1. La₂GaAl₂ (space group #12): r²SCAN modulus of rigidity 29.9 GPa, elastic modulus (E) 74.6 GPa, Poisson's coefficient ν 0.25, mass density 5.07 g cm⁻³, inverse volume compressibility 44.9 GPa, universal anisotropy index A^U 2.3
2. CoF₂ (space group #62): r2SCAN+U modulus of rigidity 24.4 GPa, elastic modulus (E) 59.1 GPa, Poisson's coefficient ν 0.21, mass density 4.46 g cm⁻³, inverse volume compressibility 25.7 GPa, universal anisotropy index A^U 2.5 [experimental value: CoF2 (P42/mnm): density = 4.46 g/cm³ (298 K), bulk modulus = 104 GPa (at room temperature, by x-ray diffraction under pressure); CoF2 (rutile, P42/mnm): shear modulus = 39.22 GPa (298 K, Hill average from single-crystal elastic constants, resonance), Poisson's ratio = 0.347 (298 K, Hill average from single-crystal elastic constants, ultrasonic pulse)]
3. GeSi₂ (space group #166): r²SCAN modulus of rigidity 65 GPa, elastic modulus (E) 157 GPa
4. NaCrSi₂O₆ (space group #15): r2SCAN+U modulus of rigidity 80.2 GPa, elastic modulus (E) 200 GPa, Poisson's coefficient ν 0.25, mass density 3.59 g cm⁻³, inverse volume compressibility 131 GPa, universal anisotropy index A^U 0.38 [experimental value: density = 3.6 g/cm³ (ureyite), bulk modulus = 134 GPa (with a fitted pressure derivative of 2.0, by high-pressure x-ray diffraction, on a single crystal)]
5. Hf₂MoHg (space group #123): r²SCAN modulus of rigidity 51 GPa, elastic modulus (E) 137 GPa
6. Sc2AuZn2 (space group I4mm): r²SCAN modulus of rigidity 49.2 GPa, elastic modulus (E) 126 GPa, Poisson's coefficient ν 0.28, mass density 7.78 g cm⁻³, inverse volume compressibility 96.4 GPa, universal anisotropy index A^U 1.5
7. A15 V₃Si (space group #223): r²SCAN modulus of rigidity 86 GPa
8. TeSeF (space group P-1): r2SCAN+rVV10 modulus of rigidity 14.8 GPa, elastic modulus (E) 37.3 GPa, Poisson's coefficient ν 0.26, mass density 5.62 g cm⁻³, inverse volume compressibility 21.6 GPa, universal anisotropy index A^U 3.3
9. LiMgPdSn-type MnFeNiGa: r²SCAN modulus of rigidity 63.4 GPa, elastic modulus (E) 165 GPa, Poisson's coefficient ν 0.30, mass density 8.16 g cm⁻³, inverse volume compressibility 137 GPa, universal anisotropy index A^U 5.0
10. Mg₇Ag₂ (space group #164): r²SCAN modulus of rigidity 21 GPa, elastic modulus (E) 56 GPa
11. RbZnP₃O₉ (space group #155): r²SCAN modulus of rigidity 32.1 GPa, elastic modulus (E) 79.4 GPa, Poisson's coefficient ν 0.24, mass density 2.88 g cm⁻³, inverse volume compressibility 48.9 GPa, universal anisotropy index A^U 0.76
12. Cs₂KAsO₄ (space group #11): r²SCAN modulus of rigidity 12.1 GPa, elastic modulus (E) 31.9 GPa, Poisson's coefficient ν 0.32, mass density 4.25 g cm⁻³, inverse volume compressibility 28.3 GPa, universal anisotropy index A^U 0.73